Computed values

| Formula | Symmetry | System | Method | Result | lab value |
|---|---|---|---|---|---|
| LiHf2Rh3 | P-3m1 | - | PBEsol | computed electronic band gap 0.0 eV | - |
| Y2C | R-3m, no. 166 | pressurized to 3 GPa | PET-OMAD-S (machine-learned potential) | volume per atom 21 Å3/atom | Y2C (R-3m) at ambient pressure: volume 22.71 Å³/atom (diffraction) |
| Cu6P2Se | I4/mmm, no. 139 | - | r²SCAN | formation energy -0.1 eV atom⁻¹ | - |
| TiRuO4 | P-42_1m, no. 113 | - | PBE | density of states within about 0.4 eV of the Fermi energy 0.527 states/eV per atom | - |
| NaNbH6Si2O10 | C2, no. 5 | - | a learned potential, harmonic, on a structure that the potential relaxed and DFT didn't | lowest Γ-point optical phonon frequency from a machine-learned potential (negative if imaginary) -46 1/cm; maximum phonon frequency at Γ from a machine-learned interatomic potential (no NAC) 3791 1/cm; lowest phonon frequency at cell-doubling wavevectors from a machine-learning potential (negative if imaginary) -43 1/cm; most negative phonon frequency (MLIP, 0 if no imaginary modes) -46 1/cm; phonon ω_max (MLIP) 3794 1/cm | - |
| GeS | R3m, no. 160 | - | PBEsol | frequency of the lowest Γ-point optical mode (negative values denote imaginary frequencies) 88.79 1/cm | - |
| Mg2CdZnO4 | P3m1, no. 156 | +2.25% [1-100]/[0001] shear strain | PBEsol | energy relative to the unstrained structure 0.623 meV/atom; τ 0.682 GPa | - |
| Hf2GeTiO8 | Pmm2, no. 25 | - | HSE06 | computed electronic band gap 2.9 eV | - |
| NaH4BO4 | C2, no. 5 | - | r²SCAN | total magnetic moment per atom 0.0 μB per atom | - |
| CaZnGe | P63/mmc | - | r²SCAN | ρ_calc 4.56 g/cm³; cohesion energy 3.10 eV atom⁻¹; DOS at E_F 0.10 per eV per atom | - |
| NaTl2InF6 | Fm-3m | - | an optimally tuned hybrid (PBE-based) | optimally tuned short-range exact-exchange fraction 62.9 %; spread of the WF selected for tuning 1.84 Å² | - |
| BaUO2Br6 | P-1, no. 2 | - | r²SCAN | total magnetic moment per atom 0.0 μB per atom | - |
| Hf3Cu4Ge2 | P-62m, no. 189 | - | r²SCAN | elastic shear modulus 82 GPa; elastic modulus 208 GPa | - |
| TaCoNi | Imma, no. 74 | - | r²SCAN | incompressibility 227 GPa | - |
| AgMg2InS4 | Pmn2_1, no. 31 | - | HSE06 | computed smallest direct band-gap energy E_g,dir 2.87 eV | - |
| L12 ScAl3 | - | (111) biaxial strain, ε = +1.6% | PBEsol | basal-plane ρ_e-ph at room temperature 7.580 μΩ·cm; phonon resistivity ρ_ph parallel to c at room temperature 7.330 μΩ·cm; electron-phonon coupling constant λ 0.225; conduction-electron mean free path at room temperature 19.07 nm | - |
| AlB2-type MgB2 | - | - | PET-OMAD-S (machine-learned potential) | incompressibility 153 GPa | bulk modulus 143.9 GPa (ceramic, resonant ultrasound spectroscopy) |
| Li2RhIn | F-43m, no. 216 | - | revTPSS | density of states within about 0.2 eV of the Fermi energy 0.354 states/eV per atom; mean Fermi velocity ⟨v_F⟩ 7.575 10⁵ m/s | - |
| BeCO3 | P3_121, no. 152 | - | PBE0 | volume per atom 9 Å3/atom | - |
| rock-salt EuS | - | - | r²SCAN | maximum atomic magnetic moment μ_max 6.79 Bohr magnetons; net magnetization 1.61 T; magnitude of the spin polarisation of the Fermi-level density of states 87 %; energetic preference for ferromagnetism over the lowest-lying alternative ordering 27 meV per magnetic atom | saturation magnetisation 1.488 T (0 K) |
| Ta2Os | Cmcm, no. 63 | - | PBE | total magnetic moment per atom 0.0 μB per atom | - |
| Mn2(OH)F3 | Pm | - | r2SCAN+U+rVV10 | ρ_calc 3.87 g/cm³ | - |
| SrMgH4 | Cmc21 | - | HSE06, of the electrons alone, at long wavelengths | birefringence 0.020; n 1.945 | - |
| P3N3Br3F3 | Cmc21 | - | r2SCAN+D4 | ρ_calc 2.97 g/cm³; formation energy with respect to competing phases 27 meV/atom | - |
| La2PtO2 | I4/mmm, no. 139 | - | HSE06 | formation energy -2.7 eV atom⁻¹ | - |
| Sr3TiO5 | Immm, no. 71 | spin-paired calculation | r2SCAN+U+rVV10 | volume per atom 14 Å3/atom | - |
| MgAuGa | P-62m, no. 189 | spin-paired calculation | r²SCAN | ρ_calc 9.11 g/cm³; cohesion energy 3.10 eV atom⁻¹; DOS at E_F 0.27 per eV per atom | - |
| Ti2CAs | R-3m, no. 166 | - | r²SCAN | incompressibility 177 GPa | - |
| ZnMnGeO4 | Pnma, no. 62 | - | r2SCAN+U | ρ_calc 5.19 g/cm³; formation energy with respect to competing phases 23 meV/atom | - |
| NiZrVN2 | I4mm | - | r²SCAN | volume per atom 11 Å3/atom | - |
| Bi2O2Se | I4/mmm, no. 139 | - | r2SCAN+rVV10 | ρ_calc 9.58 g/cm³; formation energy with respect to competing phases -70 meV/atom; cohesion energy 3.81 eV atom⁻¹ | - |
| PdAlGe | F-43m | - | r²SCAN | solar absorptance of a flat surface 36 %; localised surface plasmon Q factor (−ε_1/ε_2) for 633 nm light 0.25; 633 nm reflectivity 48 %; visible light transmission (VLT) at 10 nm film thickness 40 %; reflectance difference between polarizations at 633 nm 0 points; second-highest principal plasma energy divided by the highest 1 | - |